Task: estimate the r²SCAN result for YAl2 (space group P6/mmm).
Answer: density 3.76 g/cm³, cohesive energy 4.31 eV/atom and states at Fermi level 0.397 per eV per atom
Measurements on YAl2 (Fd-3m) find a density of 3.933 g/cm³ (X-ray density).

Task: estimate the HSE06 + spin-orbit coupling result for holes in BiBa4SbO (space group I4mm, #107).
Answer: Seebeck coefficient at 600 K (doping 1e+18 per cm³) 453 μV/K, Seebeck coefficient at 600 K (doping 1e+19 per cm³) 261 μV/K, Seebeck coefficient at 600 K (doping 1e+20 per cm³) 100 μV/K and Seebeck coefficient at 600 K (doping 1e+21 per cm³) 44 μV/K

Task: estimate the r2SCAN+rVV10 with HSE06 band edges result for Fm-3m DyH2(110) on Fm-3m CaS(100) (remark: this method failed a lab check: a barrier's change between two metals on one substrate; 4f levels left out).
Answer: electron barrier 0.247 eV and hole barrier 3.15 eV

Q: What does r²SCAN give for Rh2SrSb (space group R-3m, #166)?
A: The absorption of a small sphere in water (400 to 700 nm) is 17 μm²/μm³ and the absorption of a small sphere in water (700 to 1350 nm) is 5.8 μm²/μm³.

Task: estimate the r2SCAN+rVV10 result for AlBiSe3 (space group Ama2, #40) (remark: without LO-TO splitting).
Answer: highest zone-center phonon 398 cm⁻¹

Q: What does r²SCAN give for IrNi4Mn (space group Cmmm, #65)?
A: The reflectance (450 nm) is 62 %, the reflectance (550 nm) is 66 %, the reflectance (633 nm) is 65 % and the reflectance (650 nm) is 65 %.

Q: What does PBEsol give for lead pyrotantalate (space group C2/m, #12)?
A: The volume is 18.0 Å³ per atom.

Task: estimate the r²SCAN result for Ag2NaPS4 (space group I-42m, #121).
Answer: nearest neighbours (P–S) 2.06 Å, nearest neighbours (Ag–S) 2.54 Å and nearest neighbours (Na–S) 2.87 Å

Task: estimate the r2SCAN+rVV10 with HSE06 band edges result for a V_Cd center in ZnCdSe2 (space group I-42d, #122) (remark: further charges may be stable).
Answer: transition level above valence band (-1/-2) 0.92 eV and transition level below conduction band (-1/-2) 0.98 eV

Q: What does r²SCAN give for Mg10ZnIn6 (space group P-31m)?
A: The absorption of a small sphere in water (400 to 700 nm) is 7.4 μm²/μm³ and the absorption of a small sphere in water (700 to 1350 nm) is 1.9 μm²/μm³.

Task: estimate the r2SCAN+rVV10 result for amorphous SiLaZrON (20.2 at.% Si, 11.2 at.% La, 7.4 at.% Zr, 39.8 at.% O and 21.4 at.% N) (remark: a learned potential made the glass).
Answer: mean Born charge (La) 4.14 e, mean Born charge (N) -2.65 e, mean Born charge (O) -2.24 e, mean Born charge (Si) 3.23 e and mean Born charge (Zr) 4.59 e

Q: What does r²SCAN give for Au2Mg3Ba (space group P6/mmm, #191)?
A: The reflectance (450 nm) is 68 %, the reflectance (550 nm) is 74 %, the reflectance (633 nm) is 78 % and the reflectance (650 nm) is 79 %.

Task: estimate the r²SCAN result for TiFeIn5 (space group P4/mmm).
Answer: field gradient Vzz (Ti) -1.03 ×10²¹ V/m², field gradient's asymmetry (Ti) 0.00, quadrupole coupling size (Ti) 6.16 MHz, highest NQR line (Ti) 1.32 MHz, field gradient Vzz (Fe) 1.22 ×10²¹ V/m² and field gradient's asymmetry (Fe) 0.00

Q: What does r2SCAN+rVV10 give for SiCH2Cl3 (space group P2_1/c, #14)?
A: The hole mass (at 3° from the normal to the bc plane) is 2.2 m_e, the hole mass (along b) is 5.5 m_e and the hole mass (at 3° from c) is 10 m_e.

Q: What does r²SCAN give for HgAg2GeS4 (space group Pc, #7)?
A: The strongest Raman line is 352 cm-1, the strongest Raman line percent of area is 26, the strongest Raman line efficiency is 4300 ×10⁻⁹ per cm per sr, the total Raman efficiency is 17000 ×10⁻⁹ per cm per sr and the mean electronic permittivity is 7.34.

Q: What does r²SCAN give for Ca2Cu2Ag (space group C2/c)?
A: The resistivity times mean free path along worst axis is 21.3 ×10⁻¹⁶ Ω m².

Q: What does r2SCAN+rVV10 give for Sr5SeS4 (space group C2/m, #12)?
A: The nearest neighbours (Sr–S) is 3.00 Å and the nearest neighbours (Sr–Se) is 3.07 Å.

Q: What does r2SCAN + spin-orbit coupling give for AuBiSrTe3 (space group P2_1/m, #11)?
A: The r2SCAN gap with the coupling is 0.07 eV.

Q: What does r²SCAN give for a (001) slab of SnTe3 (space group P4/nmm, #129) (12.9 Å film)?
A: The surface energy is 0.10 J/m².

Q: What does r²SCAN give for Cu2La2AsO2Te (space group P4mm, #99)?
A: The field gradient Vzz (Te) is -4.46 ×10²¹ V/m² and the field gradient's asymmetry (Te) is 0.00.

Task: estimate the r²SCAN result for Al4LiIr5 (space group P4/mmm, #123) (on the lattice of Ir5ZnAl4).
Answer: resistivity from phonons at 300 K (in the basal plane) 3.006 μΩ cm, resistivity from phonons at 300 K (along c) 4.019 μΩ cm, electron-phonon coupling constant λ 0.136 and electrons' mean free path at 300 K 47.58 nm

Q: What does r²SCAN give for Sn3AsO4F3 (space group R3, #146)?
A: The field gradient Vzz (Sn) is -25.1 ×10²¹ V/m², the field gradient's asymmetry (Sn) is 0.36, the field gradient Vzz (As) is 0.63 ×10²¹ V/m², the field gradient's asymmetry (As) is 0.00, the quadrupole coupling size (As) is 4.75 MHz and the highest NQR line (As) is 2.38 MHz.

Q: What does r²SCAN give for La2AsTe (space group Cmme, #67)?
A: The elastic Debye temperature is 247.0 K.

Q: What does r²SCAN give for TaSeO5 (space group P1, #1)?
A: The energy above hull is 88 meV/atom, the cohesive energy is 5.33 eV/atom, the density is 5.21 g/cm³ and the formation energy with spin-orbit coupling is -1.800 eV/atom.

Task: estimate the r2SCAN+rVV10 shifted to the HSE06 gap result for SnBa2K4P4 (space group Cc, #9).
Answer: theoretical onset above band gap 0.11 eV, onset of direct absorption at 10 per μm 2.45 eV, direct absorption at 589 nm 6.2 per μm and efficiency of an ideal solar cell 0.5 μm thick by direct absorption 28.6 %

Q: What does PBEsol+DMFT at 600 K with a fixed double counting give for L12 Mn3Sb (double counting: fixed, bands: pbesol, kelvin: 600)?
A: The magnetic ions' share of the states at the poorer edge of the gap by DMFT, taken as 0 if there is no gap or a wide band sets it is 0.00 % and the mean lasting moment of the Mn atoms by DMFT is 3.43 μB.

Q: What does r2SCAN+rVV10 give for hexagonal LiAl2O6H6Br?
A: The field gradient Vzz (H) is 4.04 ×10²¹ V/m², the field gradient's asymmetry (H) is 0.05, the quadrupole coupling size (H) is 0.279 MHz, the highest NQR line (H) is 0.213 MHz, the field gradient Vzz (Br) is -0.29 ×10²¹ V/m² and the field gradient's asymmetry (Br) is 0.00.

Task: estimate the r²SCAN result for Cu4HfSi2 (space group P4_2/mnm, #136).
Answer: resistivity times mean free path along worst axis 16.7 ×10⁻¹⁶ Ω m²

Q: What does LDA give for cubic FeBaO3?
A: The density of states within about 0.2 eV of the Fermi level is 0.252 states/eV per atom, the spin polarisation near the Fermi level is -24.98 % and the largest spin moment on one atom is 2.747 μB.

Task: estimate the r2SCAN+rVV10 result for Ba(BrO3)2 (space group Fdd2).
Answer: volume 17.6 Å³ per atom
Experiment gives Ba(BrO3)2 (C2/c) a volume of 17.99 Å³/atom (diffraction).

Task: estimate the r²SCAN result for Bi2Rb2O5 (space group P1, #1).
Answer: nearest neighbours (Bi–O) 2.00 Å and nearest neighbours (Rb–O) 2.73 Å

Task: estimate the r2SCAN+rVV10 result for VAgSrTe3 (space group P2_1/m, #11).
Answer: resistivity times mean free path along worst axis 109 ×10⁻¹⁶ Ω m² and spin polarisation of current 81 %